Simulation summary

- Ge1 S2 Sr1 in Pm, #6: hybrid DFT (HSE06) calculated band gap 1.4 eV
- Pa1 Rb3 S8 in I-42m, #121: r2SCAN+rVV10 shifted to the HSE06 gap refractive index at long wavelengths 2.12, electronic permittivity 4.48, refractive index at 589 nm 2.26, birefringence at long wavelengths 0.181, birefringence at 589 nm 0.191, Abbe number 7.2
- Ag2 Al1 Cu1 Sc4 in R-3m, #166: SevenNet-0 (machine-learned potential) elastic constant C44 10.46 GPa, Poisson's ratio (Hill average) 0.419, longitudinal speed of sound in a polycrystal 4.280 km/s, transverse speed of sound in a polycrystal 1.599 km/s, elastic Debye temperature 201.1 K
- Se_As or Se_P at the In0.5Al0.5As/InP(001) interface, at a coverage of 1.43 × 10¹⁴ atoms cm⁻²: hybrid DFT (HSE06) segregation energy (from the interior of InP) 0.00 eV, segregation energy (from the interior of In0.5Al0.5As) -0.09 eV, partition energy (inside In0.5Al0.5As less inside InP) 0.09 eV
- ordered Sn0.25Ge0.75S in Pm, #6, at the lattice parameters of SnGe3Se4: hybrid DFT (HSE06) calculated band gap 1.9 eV; vs observed: Sn0.25Ge0.75S (Pnma): band gap 1.4 eV (nanostructure, diffuse reflectance)
- Al1 Fe2 Ir2 Ti2 Zn1 in P-4m2, #115: DFT (r2SCAN) field gradient Vzz (Fe) -6.19 ×10²¹ V/m², field gradient's asymmetry (Fe) 0.12, field gradient Vzz (Zn) 0.65 ×10²¹ V/m², field gradient's asymmetry (Zn) 0.51, quadrupole coupling size (Zn) 1.93 MHz, highest NQR line (Zn) 0.553 MHz
- Te2 Ti3 in I4/mmm, #139, isolated sheet, 2 layers thick: vdW-DF2 cleavage energy 0.3 J/m2
- Ni2 Ru1 Y3 in P4/mmm, #123: DFT-PBEsol phonon-limited resistivity at 300 K 11 μΩ cm
- Ac2 Co1 O6 Rh1 in P21/c, #14: r2SCAN+U volume 13 Å³/atom
- La2 S4 Zn1 in Pnma, #62, at T = 300 K: r2SCAN+rVV10 lattice thermal conductivity (a) 1.6 W/(m K), lattice thermal conductivity (b) 2.7 W/(m K), lattice thermal conductivity (c) 2.3 W/(m K)
- Cr1 P1 S3 Te1 in C2/m, #12, at T = 300 K: r2SCAN+rVV10 frequency below which heat is carried (50%) 38 cm-1, frequency below which heat is carried (90%) 85 cm-1
- Ag2 Ba2 S5 Sc2 Se1 in Cm, #8: DFT (r2SCAN) mean electron effective mass 0.56 m_e
- Nb1 Ni1 Pt2 in Pmmn, #59: DFT (r2SCAN) electron-phonon coupling constant λ 0.268, electrons' mean free path at 300 K 9.252 nm
- Ca1 F1 H1 O1 in R3m, #160: DFT-PBEsol (remark: without LO-TO splitting) highest zone-center phonon frequency 3447 cm-1
- aluminum orthoniobate in I41md, #109, +2.25% shear deformation between [001] and [100]: DFT (r2SCAN) energy relative to the unstrained cell 1.983 meV/atom, shear stress 2.706 GPa
- Cr1 Ni1 S4 Ti1 in Imma, #74, at T = 600 K: DFT (r2SCAN) median free path (heat carriers) 32 nm, median speed (heat carriers) 3.1 km/s, median lifetime (heat carriers) 9.4 ps
- Ag1 As1 O6 Pd1 in P-31c, #163: DFT (r2SCAN) volume 11 Å³/atom
- Br4 Hg1 Sr1 in I41/a, #88: DFT (r2SCAN) volume 33 Å³/atom
- Ni2 P2 Sm1 in I4/mmm, #139, (116) surface plane, nonmagnetic calculation: DFT (r2SCAN) work function 3.7 eV
- Cu11 La3 in Immm, #71: DFT (r2SCAN) reflectance (450 nm) 52 %, reflectance (550 nm) 54 %, reflectance (633 nm) 62 %, reflectance (650 nm) 63 %
- Rh1 Ta8 in I4/mmm, #139, (310) surface plane: DFT (r2SCAN) surface energy 2.9 J/m2
- Au1 Ca4 Pt3 in P4/mmm, #123, (101) surface plane, a half layer of Pt termination above 2 Ca: DFT (r2SCAN) surface energy 0.9 J/m2
- Cl6 Ir1 Ra1 in C2/c, #15: r2SCAN+rVV10 net magnetic moment 0.0 μB/atom
- PbGeTeSe in R3m: HSE06 with spin-orbit coupling linear coefficient of the conduction edge's spin splitting in HSE06 1.99 eV Å, overall share of the conduction edge's spins on one axis in HSE06 60 %, excess of the least direct gap over the band gap with spin-orbit coupling in HSE06 0.16 eV, overall share of the valence edge's spins on one axis in HSE06 50 %, valley splitting of the valence edge in HSE06 0.000 meV, share of Rashba's pattern in the conduction edge's spins in HSE06 90 %